First-principles data

beryllium selenide (BeSe) (P4/nmm), -0.5% uniaxial strain along [100] by HSE06+D3 (remark: without LO-TO splitting) -> highest zone-center phonon 636 cm⁻¹; vs measured: BeSe (F-43m): highest zone-centre phonon 501 cm⁻¹ (film, Raman scattering)
magnesium molybdenum oxide (Mg₂MoO₄) (P4₁22) by r2SCAN+U -> elastic constant (C11) 278 GPa, elastic constant (C12) 69.2 GPa, elastic constant (C13) 113 GPa, elastic constant (C33) 214 GPa, elastic constant (C44) 69.0 GPa, elastic constant (C66) 44.9 GPa
erbium copper sulfide (ErCuS₂) (Pnma), nickel substituting for copper (NiCu), in the growth that favours it most by r2SCAN with HSE06 band edges -> formation energy with Fermi level in mid gap 0.58 eV
lithium magnesium rhenium nitride (LiMg₂ReN₄) (Pmn2₁) by DFT-r2SCAN -> mean on site force constant (Li) 51 N/m, mean on site force constant (Mg) 166 N/m, mean on site force constant (Re) 968 N/m, mean on site force constant (N) 306 N/m
La-Ir-Cu compound La₄IrCu₃ (Pmm2), 193Ir nuclear gamma resonance (NGR) spectrum by DFT-r2SCAN -> isomer shift against Ir metal (Ir) 2.39 mm/s
Zn₂Ba₄AsP₃ (P1) by N12 (remark: doubtful: it includes the strain energy of another functional's geometry) -> formation energy -0.78 eV per atom
VRh₃(100) [Pm3̄m] on a Gd₃NbO₇(010) [Cmcm] substrate by r2SCAN+rVV10 -> shortest distance across 1.71 Å, interface dipole 0.50 eV
cesium copper cobalt fluoride (Cs₂Cu₃CoF₁₀) (P1̄) by r2SCAN+U -> site moments (Co) -2.61 μB